Simulation summary

Co3Ta4Se12 (P-1) / r²SCAN+rVV10 / volume 21.1 Å³ per atom
TlGa2PaCl8 (P2/m) / r²SCAN+rVV10 / volume 30.9 Å³ per atom
Au2VSb (C2/m) / r²SCAN+rVV10 / volume 19.2 Å³ per atom
MgGaAlO4 (Imma) / r²SCAN / volume 9.6 Å³ per atom
NaAlPb2O6 (R3) / MACE-MPA-0+D3(BJ) (machine-learned potential) / volume 12.5 Å³ per atom
Sc5Sb (Cmmm), under 2 GPa pressure / PBEsol / volume 21.8 Å³ per atom
rhombohedral double perovskite Ba2BiTaO6, under 6 GPa pressure / r²SCAN / volume 15.2 Å³ per atom
YNbSi (I4/mmm) / r²SCAN / volume 20.7 Å³ per atom
W3CrB2 (Fmm2) / r²SCAN / volume 11.7 Å³ per atom
Mn3Pd5Sn2 (R-3m) / r²SCAN / volume 16.1 Å³ per atom
VTeS (P2/m), collinear AFM, moments changing sign from one (010) plane to the next / rVV10 / volume 21.9 Å³ per atom
BaSrMg2 (P4/mmm) / r²SCAN / volume 39.4 Å³ per atom
Rh (Fm-3m), -1.2% uniaxial strain along [111] / MEAM (force field) / volume 13.6 Å³ per atom [experimental value: unstrained Rh (Fm-3m): volume = 13.75 Å³/atom (diffraction)]
SrOs2Si2 (I4/mmm) / r²SCAN / volume 18.2 Å³ per atom
MnPdS2 (R-3m) / r²SCAN / volume 17.7 Å³ per atom
HfTiSi (P4/nmm) / r²SCAN / volume 17.2 Å³ per atom